| crystal | symmetry | case | functional | remark | result | experimental value |
|---|---|---|---|---|---|---|
| Nb3S5 | P1 | electrons | r2SCAN with spin–orbit coupling | The undoped crystal's own electrons and holes change the coefficient by 10 μV/K or more up to 10²⁰ per cm³ at 300 K, up to 10²¹ at 600 K and up to 10²¹ at 900 K, and the second set's often at heavier doping and lower temperature too. Those values, of which some even have their sign reversed, hang on the overlap, and on giving electrons and holes the same relaxation time. r2SCAN can close a real gap. HSE06 gives these bands no gap | thermoelectric power at 600 K and a carrier density of 1e+18 cm⁻³ 23 μV K⁻¹; thermoelectric power at 600 K and a carrier density of 1e+19 cm⁻³ 20 μV K⁻¹; thermoelectric power at 600 K and a carrier density of 1e+20 cm⁻³ -12 μV K⁻¹; thermoelectric power at 600 K and a carrier density of 1e+21 cm⁻³ -56 μV K⁻¹ | - |
| Ti2S | P63/mmc | - | RPA@r2SCAN | - | ΔEf -1.12 eV atom⁻¹ | - |
| Ta-Ni-Sn compound TaNi6Sn | P4/mmm, no. 123 | - | HISS | without LO-TO splitting | highest-frequency Γ mode without LO–TO splitting 270 cm^-1 | - |
| Tl3ScSb2Se6 | C2/m, no. 12 | 121Sb Mössbauer spectroscopy | r2SCAN+rVV10 | - | Sb Mössbauer shift δ (w.r.t. InSb) -7.73 mm/s; Sb quadrupole interaction eQV_zz 0.59 mm/s; principal component of the electric field gradient at the antimony site -1.35 ×10²¹ V/m²; antimony electric field gradient (EFG) asymmetry parameter 0.06 | - |
| potassium chromium fluoride (KCrF6) | R-3, no. 148 | - | r2SCAN+U | - | volume per atom 13.8 Å³/atom | - |
| KTl2TaO4 | Cm | - | SevenNet-0 (machine-learned potential) | - | lowest Γ-point phonon frequency excluding acoustic modes (imaginary reported as negative) 28.27 cm^-1 | - |
| Ru2Ir9Co | P4/mmm | +1% biaxial strain in the (100) plane | DFT (PBEsol) | doubtful | magnetization M 0.07 μB per atom | - |
| B1 CsF | - | - | PET-MAD (a learned potential that was trained on r2SCAN), at its own relaxed structure and not DFT's | - | ΔEf -2.87 eV atom⁻¹ | formation enthalpy -2.851 eV/atom (298 K) |
| platinum nickel silicide (PtNiSi) | P4/nmm, no. 129 | (001) slab, 12.0 Å thick film | hybrid DFT (HSE06) | - | calculated band gap Eg 0.00 eV | bulk PtNiSi (P-62m): band gap 0 eV (metallic, no gap) |
| ordered ScGa4.5Al0.5 | P4/mmm, no. 123 | - | DFT (r2SCAN) | - | real part of the relative permittivity at 633 nm -30; dielectric loss factor ε″ at 633 nm wavelength 36 | - |
| CaY4Bi5 | Immm | - | r2SCAN+rVV10 | - | unscreened plasma frequency 2.59 eV; rms Fermi velocity ⟨v_F²⟩^(1/2) 5.78 ×10⁵ m/s; electrical resistivity times electron MFP 44.6 ×10⁻¹⁶ Ω m²; ωp,min 2.09 eV; maximum plasma energy ħω_p 2.84 eV; product of bulk resistivity and mean free path (ρ0λ) along the optimal axis 38.1 ×10⁻¹⁶ Ω m² | - |
| Sc2Au2Zn3 | C2/m | - | DFT (r2SCAN) | - | C46 -0.2 GPa | - |
| ThSiTe | I4/mmm, no. 139 | - | r2SCAN+rVV10 | - | volume per atom 26.6 Å³/atom | - |
| double perovskite Ca2InOsO6 | - | - | hybrid DFT (HSE06) | - | calculated Eg (direct) 2.42 eV; bandgap calculated with spin–orbit coupling (SOC) 2.25 eV | - |
| Ta-V-Al compound TaVAl2 | P4/mmm, no. 123 | - | DFT (r2SCAN) | - | closest Al–Al contact distance 2.74 Å; Ta–V nearest-neighbor distance 2.74 Å | - |
| strontium scandium gallium sulfide (Sr2ScGaS5) | Cmc21, no. 36 | - | DFT (r2SCAN) | - | powder SHG coefficient 5.31 pm/V; d_max for E(2ω) ∥ E(ω) 7.93 pm/V; nonlinear optical Miller delta δM 0.064 pm/V | - |
| strontium aluminum silicide (Sr3Al2Si2) | Immm, no. 71 | - | DFT (r2SCAN) | - | principal component of the electric field gradient at the aluminum site -1.15 ×10²¹ V/m²; aluminum electric field gradient (EFG) asymmetry parameter 0.98; magnitude of e²qQ/h at the Al site 4.08 MHz; highest nuclear quadrupole resonance frequency of aluminum 1.08 MHz; principal component of the electric field gradient at the silicon site -0.35 ×10²¹ V/m²; silicon electric field gradient (EFG) asymmetry parameter 0.38 | - |
| Zr2CuTe4 | Fd-3m | neutral Zr-on-Cu antisite, 28-atom cell | HSE03 | - | N(E) within ~0.4 eV of EF 0.546 states/eV per atom | - |
| C10H8BrNO2 | P-1, no. 2 | - | r2SCAN+rVV10 | - | C45 0.9 GPa; C46 -1.5 GPa; C56 0.3 GPa | - |
| GaAl3P4 | P-43m | P on Ga's site, in the growth that favours it most | r2SCAN with HSE06 band edges | - | midgap formation energy 1.62 eV | - |
| Au3NbTe2Se2 | Cmm2, no. 35 | hole carriers | HSE06 with spin–orbit coupling | - | thermoelectric power at 300 K and a carrier density of 1e+18 cm⁻³ 353 μV K⁻¹; thermoelectric power at 300 K and a carrier density of 1e+19 cm⁻³ 171 μV K⁻¹; thermoelectric power at 300 K and a carrier density of 1e+20 cm⁻³ 64 μV K⁻¹; thermoelectric power at 300 K and a carrier density of 1e+21 cm⁻³ 39 μV K⁻¹ | - |
| Li-Pd-Pb compound Li2PdPb2 | Fddd, no. 70 | - | DFT (r2SCAN) | - | density of states at the Fermi energy 0.36 per eV per atom | - |
| Sc4RuSb | P21/m | - | DFT (r2SCAN) | - | 3d-projected electron count per Sc site in the occupied bands 1.9; occupied Sc 3d band centre relative to EF -1.85 eV; 4d-projected electron count per Ru site in the occupied bands 7.5; occupied Ru 4d band centre relative to EF -2.49 eV; 5s-projected electron count per Sb site in the occupied bands 1.6; occupied Sb 5s band centre relative to EF -10.25 eV | - |
| platinum sulfide (PtS) | P42/m, no. 84 | - | DFT (r2SCAN) | - | Fröhlich polaron constant α of conduction electrons 0.076; binding energy of the electron polaron 1.5 meV; electron polaron effective mass 0.72 mₑ; mean longitudinal optical phonon energy 20 meV | - |
| Ag2CuSbS4 | I-42m, no. 121 | 300 K | DFT (r2SCAN) | - | wavenumber below which modes carry 50% of the heat in a polycrystal with 100 nm grains 46 cm^-1; wavenumber below which modes carry 90% of the heat in a polycrystal with 100 nm grains 120 cm^-1 | - |
| Hf-Cr-Ru-Al compound HfCrRuAl | F-43m, no. 216 | - | r2SCAN+SOC | - | max. atomic spin moment ms 3.231 Bohr magnetons; max. abs. orbital moment on a single atom 0.034 Bohr magnetons | - |
| InOF(011)/P(010) | - | - | r2SCAN+rVV10 | - | ideal work of separation (W_sep) 0.335 J m⁻²; smallest cross-interface atomic separation 2.69 Å; interfacial dipole energy 0.266 eV | - |
| Pt2Si(101)/AlP(110) | - | - | r2SCAN+rVV10 | - | smallest cross-interface atomic separation 2.32 Å; interfacial dipole energy 0.0842 eV | - |
| Li5InBr8 | F-43m | - | r2SCAN+rVV10 | - | energy above the ground-state hull 47 meV atom⁻¹; cohesive energy 3.10 eV atom⁻¹; density 3.77 g/cm3 | - |
| UBi2O6 | P-3m1 | +3% biaxial strain in the (0001) plane | hybrid DFT (HSE06) | - | calculated minimum direct band gap 3.147 eV; mh* (harmonic average over directions) 1.731 mₑ | - |
| NaLiAc2Te4 | P2/m | - | r2SCAN+rVV10 | - | 6d-projected electron count per Ac site in the occupied bands 1.9; 5f-projected electron count per Ac site in the occupied bands 0.4; VBM-referenced center of mass of the occupied Ac 5f partial DOS -2.04 eV; 5s-projected electron count per Te site in the occupied bands 1.7; VBM-referenced center of mass of the occupied Te 5s partial DOS -9.77 eV; 5p-projected electron count per Te site in the occupied bands 4.7 | - |
| CaF2(111)/BaPdS2(010) | - | - | r2SCAN+rVV10 | - | ideal work of separation (W_sep) 0.409 J m⁻²; smallest cross-interface atomic separation 2.54 Å; interfacial dipole energy 0.312 eV | - |